* tetragonal CuMg2AlSe4 (I-42m), electrons: r2SCAN+SOC thermoelectric power at 300 K and a carrier density of 1e+18 cm⁻³ -280 μV/K, thermoelectric power at 300 K and a carrier density of 1e+19 cm⁻³ -111 μV/K, thermoelectric power at 300 K and a carrier density of 1e+20 cm⁻³ -29 μV/K
* rhombohedral ScHCl (R-3m): r2SCAN+SOC (remark: The undoped crystal's own electrons and holes change the coefficient by 10 μV/K or more up to 10²⁰ per cm³ at 300 K, up to 10²¹ at 600 K and up to 10²¹ at 900 K, and the second set's often at heavier doping and lower temperature too. Those values, of which some even have their sign reversed, hang on the overlap, and on giving electrons and holes the same relaxation time. r2SCAN can close a real gap. HSE06 gives these bands no gap) Seebeck tensor component Saa at 300 K without doping -31 μV/K, Seebeck tensor component Saa at 600 K without doping -39 μV/K, Seebeck tensor component Saa at 900 K without doping -40 μV/K, thermopower S (undoped, c direction, 300 K) -26 μV/K, thermopower S (undoped, c direction, 600 K) -61 μV/K, thermopower S (undoped, c direction, 900 K) -97 μV/K
* monoclinic BaZnCoF6 (C2/c): r2SCAN+U E_VBM − E_VBM(opposite spin) 0.86 eV, E_CBM(opposite spin) − E_CBM 0.14 eV
* orthorhombic K2S5 (P2_12_12_1), electrons: r2SCAN+SOC thermoelectric power at 600 K and a carrier density of 1e+18 cm⁻³ -681 μV/K, thermoelectric power at 600 K and a carrier density of 1e+19 cm⁻³ -483 μV/K, thermoelectric power at 600 K and a carrier density of 1e+20 cm⁻³ -287 μV/K, thermoelectric power at 600 K and a carrier density of 1e+21 cm⁻³ -103 μV/K
* orthorhombic YMgCu2 (Amm2): r2SCAN meta-GGA ħω_p 4.91 eV, √⟨v_F²⟩ 5.16 ×10⁵ m/s, ρλ 11.9 ×10⁻¹⁶ Ω m², smallest principal plasma frequency 3.87 eV, largest principal value of ωp 5.61 eV, ρλ product along the best axis 9.53 ×10⁻¹⁶ Ω m²
* orthorhombic SrCu3Al5 (Cmcm): r2SCAN meta-GGA abs. cross section per particle volume (small sphere in water, 400–700 nm) 12 μm²/μm³, abs. cross section per particle volume (small sphere in water, 700–1350 nm) 4.5 μm²/μm³
* tetragonal Mg9In2Al (P4/mmm): r2SCAN meta-GGA (remark: metallic, and in good metals electrons carry most of the heat) B/G 1.89, compressional wave velocity 5.08 km/s, shear wave velocity 2.83 km/s, average sound velocity 3.15 km/s, Debye temperature TD 336 K, minimum lattice thermal conductivity 0.77 W/mK
* rhombohedral MoPd2 (R-3m): r2SCAN meta-GGA density of electronic states g(E) within roughly 0.2 eV on either side of the Fermi level 0.988 states/eV per atom, mean Fermi velocity ⟨vF⟩ 4.384 10⁵ m/s, Drude ħω_p (rms average over x, y and z) 6.821 eV, Drude ħω_p (ab-plane component) 7.684 eV, Drude plasma energy ħω_p along the c axis 4.635 eV, mean ρ0 × λ over crystal directions 6.397 10⁻¹⁶ Ω m²
* rhombohedral NaInS2 (R-3m): HSE06+D3 computed band-gap energy 2.88 eV [measured: band gap = 2.3 eV]
* hexagonal V2IrC (P6_3/mmc): r2SCAN meta-GGA absorptive part of the interband relative permittivity at 0.5 eV 65, absorptive part of the interband relative permittivity at 0.75 eV 45, absorptive part of the interband relative permittivity at 1 eV 47, absorptive part of the interband relative permittivity at 1.25 eV 49, absorptive part of the interband relative permittivity at 1.5 eV 40, absorptive part of the interband relative permittivity at 2 eV 47
* orthorhombic Ba2PdCu3 (Fmmm): r2SCAN meta-GGA mean net atomic charge of Ba from Bader analysis 1.22 e, mean net atomic charge of Pd from Bader analysis -0.98 e, mean net atomic charge of Cu from Bader analysis -0.49 e
* monoclinic Sr4TeSe3 (P2/c): r2SCAN+rVV10 shifted to the HSE06 gap energy at which direct absorption first reaches 1 per micrometre 3.37 eV, computed onset–gap separation (E_onset − E_gap) 0.59 eV, energy at which direct absorption first reaches 10 per micrometre 3.60 eV, absorption coefficient at 589 nm from direct transitions 0.00 per μm, ideal solar cell efficiency for a 0.5 μm thick absorber with direct absorption only 1.9 %
* rhombohedral HfTiFe3Ga (R3m), j: 0.41, double counting: fixed, bands: r2scan, kelvin: 600: r2SCAN+DMFT at 600 K with J = 0.41 eV and a fixed double counting, paramagnetic band gap of the paramagnetic state from DMFT 0.0 eV, DMFT long-time local moment along one axis in the paramagnetic state, maximum over sites 0.59 μ_B, highest DMFT-calculated instantaneous local moment along the quantization axis 1.71 μ_B
* TaNbGa2 (Pm): PBEsol+DMFT largest paramagnetic-state d-shell local moment at long times 0.094 μ_B, maximum instantaneous local moment of a d shell 1.723 μ_B, ratio of the quasiparticle effective mass to the band mass 1.055
* monoclinic C6H9N3O5S (Cc): r2SCAN+rVV10 bulk modulus B 22 GPa
* wurtzite ZnO, ε_[1-100] = -0.5%, uniaxial: r2SCAN+D3(BJ) volume 11.7 Å3/atom [measured: unstrained ZnO (P63mc): volume = 11.90 Å³/atom (293 K, diffraction)]
* Ta7Pt (I4/mmm), -1.5% uniaxial strain along [100]: DFT (PBEsol) (remark: without LO-TO splitting) highest optical phonon frequency at Γ 193 1/cm
* rhombohedral Co3NiSi4 (R3): r2SCAN meta-GGA absorptive part of the interband relative permittivity at 0.5 eV 2.0, absorptive part of the interband relative permittivity at 0.75 eV 12, absorptive part of the interband relative permittivity at 1 eV 22, absorptive part of the interband relative permittivity at 1.25 eV 16, absorptive part of the interband relative permittivity at 1.5 eV 12, absorptive part of the interband relative permittivity at 2 eV 15
* cubic Ra2ScUO6 (Fm-3m): HSE06 hybrid DFT maximum absolute local magnetic moment on U (atomic-sphere integration) 0.88 μ_B
* Ni2HfGeO6 (R3): r2SCAN+U single-crystal elastic constant C11 357 GPa, single-crystal elastic constant C12 155 GPa, single-crystal elastic constant C13 146 GPa, single-crystal elastic constant C33 335 GPa, single-crystal elastic constant C44 112 GPa, single-crystal elastic constant C14 -3.5 GPa
* tetragonal TaVIr2 (P4/mmm): r2SCAN+SOC V orbital magnetic moment (spin quantization axis along c) 0.059 μ_B, mL(V) with spins along the a direction 0.022 μ_B
* orthorhombic La2(CN2)NCl (Cmmm), electrons: HSE06+SOC thermoelectric power at 900 K and a carrier density of 1e+18 cm⁻³ -658 μV/K, thermoelectric power at 900 K and a carrier density of 1e+19 cm⁻³ -460 μV/K, thermoelectric power at 900 K and a carrier density of 1e+20 cm⁻³ -270 μV/K, thermoelectric power at 900 K and a carrier density of 1e+21 cm⁻³ -109 μV/K
* TaPt2 (Cmcm), (150) surface: r2SCAN meta-GGA electron work function 4.59 eV
* monoclinic Mn2FeSbO6 (Pc): r2SCAN meta-GGA volumetric mass density 5.92 g/cm3, decomposition energy (negative if stable) 76 meV per atom, E_coh 4.79 eV atom⁻¹ [measured: Mn2FeSbO6 (ilmenite type, R-3): density = 5.63 g/cm³]
* orthorhombic Ge2TaSe4 (Pbam): r2SCAN+rVV10 volume 25.2 Å3/atom
* triclinic KSrCu2Cl6 (P-1): r2SCAN+rVV10 volume 29.0 Å3/atom
* monoclinic NaO3 (P2_1), [001] axis strained by +1%, remaining dimensions unchanged: vdW-DF-C09 density of electronic states g(E) within roughly 0.2 eV on either side of the Fermi level 1.133 states/eV per atom, energy relative to the unstrained structure 0.135 meV per atom, uniaxial tensile stress (negative in compression) 0.376 GPa
* tetragonal Zr2WZn (P4/mmm): r2SCAN meta-GGA absorptive part of the interband relative permittivity at 0.5 eV 66, absorptive part of the interband relative permittivity at 0.75 eV 48, absorptive part of the interband relative permittivity at 1 eV 25, absorptive part of the interband relative permittivity at 1.25 eV 20, absorptive part of the interband relative permittivity at 1.5 eV 16, absorptive part of the interband relative permittivity at 2 eV 16
* cubic Lu4Pd3PtBi4 (P-43m): DFT (PBEsol) formation energy from the elements -0.91 eV atom⁻¹
* melt-quenched amorphous Ge0.24Sb0.15Te0.21Se0.4: r2SCAN+rVV10 (remark: a learned potential made the glass; this method failed its lab check; its conductivities tend to be low) Allen-Feldman thermal conductivity at 300 K 0.143 W/mK, thermal diffusivity (300 K) 0.113 mm²/s
* cubic OsPdAs (F-43m): PET-OMat-S (machine-learned potential) lowest zone-centre optic mode frequency (negative when imaginary) 179.8 1/cm
* hexagonal Ca3Ge4 (P6_3/m), aluminum substitutional on germanium (AlGe), 6h site at (0.37, 0.06, 0.25): DD-RSH-CAM charge-state transition level (0/−) referenced to the VBM 0.36 eV, charge-state transition level (0/−) under the CBM 0.23 eV